Calculations on orthorhombic iron digermanide (FeGe2) in Fmmm with PBEsol+DMFT yield a Sommerfeld coefficient γ of 25.359 mJ/(mol K²).
With PBEsol+DMFT, we obtain for the (100) facet of tetragonal SnCo8 in I4/mmm (thickness t = 11.3 Å) a Sommerfeld coefficient γ of 191.79 mJ/(mol K²).
Calculations on the (110) surface of Ti3Se4 in C2/m (10.0 Å film) with PBEsol+DMFT yield a Sommerfeld coefficient γ of 19.838 mJ/(mol K²).
Calculations on orthorhombic Fe2MnGd2 in Immm (at 2.5 gigapascals) with PBEsol+DMFT yield a Sommerfeld coefficient γ of 22.465 mJ/(mol K²).
With PBEsol+DMFT, we obtain for monoclinic Ag2CuN in C2/m (lattice parameters set to CuAg2O values) a Sommerfeld coefficient γ of 1.492 mJ/(mol K²).
Calculations on monoclinic Cu3Ag3Ru2 in C2/m with PBEsol+DMFT yield a Sommerfeld coefficient γ of 21.656 mJ/(mol K²).
With PBEsol+DMFT, we obtain for rhombohedral Zn2Co3Ge2 in R-3m a Sommerfeld coefficient γ of 17.234 mJ/(mol K²).
Calculations on B31 nickel monosilicide (NiSi) with PBEsol+DMFT yield a Sommerfeld coefficient γ of 1.176 mJ/(mol K²). As measured, it has a Sommerfeld coefficient of 1.73 mJ/(mol K²).
With PBEsol+DMFT, we obtain for FeB in P-6m2 (+1.5% uniaxial strain along [1-100]) a Sommerfeld coefficient γ of 2.750 mJ/(mol K²). When unstrained FeB (Pnma) is measured, the Sommerfeld coefficient is 10.33 mJ/(mol K²).
Calculations on tetragonal Cu3Ni4 in I4/mmm with PBEsol+DMFT yield a Sommerfeld coefficient γ of 63.035 mJ/(mol K²).
Calculations on orthorhombic Cr3BP in Cmcm with PBEsol+DMFT yield a Sommerfeld coefficient γ of 20.400 mJ/(mol K²).
Calculations on orthorhombic Ga4CoIrSc2 in Amm2 with PBEsol+DMFT yield a Sommerfeld coefficient γ of 14.392 mJ/(mol K²).
Calculations on orthorhombic Zn2NiO4 in Imma (ε_biax = -0.75% in the (010) plane) with PBEsol+DMFT yield a Sommerfeld coefficient γ of 14.903 mJ/(mol K²).
With PBEsol+DMFT, we obtain for cubic NiCo3 in Pm-3m (at 3 gigapascals) a Sommerfeld coefficient γ of 76.92 mJ/(mol K²).
Calculations on orthorhombic Pt2Nb in Immm (ε_biax = +1.6% in the (001) plane) with PBEsol+DMFT yield a Sommerfeld coefficient γ of 4.452 mJ/(mol K²).
Calculations on ZrTiTe2 in P-6m2 (1 + 1 superlattice) with PBEsol+DMFT yield a Sommerfeld coefficient γ of 1.744 mJ/(mol K²).
With PBEsol+DMFT, we obtain for cubic SnCr3 in Pm-3n a Sommerfeld coefficient γ of 13.184 mJ/(mol K²).
Calculations on orthorhombic Cr2O in Pbcn (lattice parameters set to Cr2N values) with PBEsol+DMFT yield a Sommerfeld coefficient γ of 14.676 mJ/(mol K²).
Calculations on W2VS3Se3 in Cm with PBEsol+DMFT yield a Sommerfeld coefficient γ of 12.861 mJ/(mol K²).
With PBEsol+DMFT, we obtain for cubic GaMn2V in Fm-3m a Sommerfeld coefficient γ of 45.64 mJ/(mol K²).
Calculations on Cu2RhCo4Ni in P4/mmm with PBEsol+DMFT yield a Sommerfeld coefficient γ of 122.72 mJ/(mol K²).
Calculations on tetragonal NiSrSi3 in I4mm with PBEsol+DMFT yield a Sommerfeld coefficient γ of 4.020 mJ/(mol K²).
Calculations on monoclinic Ir3Ag2Co2 in Cm with PBEsol+DMFT yield a Sommerfeld coefficient γ of 55.244 mJ/(mol K²).
Calculations on orthorhombic NiMn5Fe6 in Immm with PBEsol+DMFT yield a Sommerfeld coefficient γ of 92.77 mJ/(mol K²).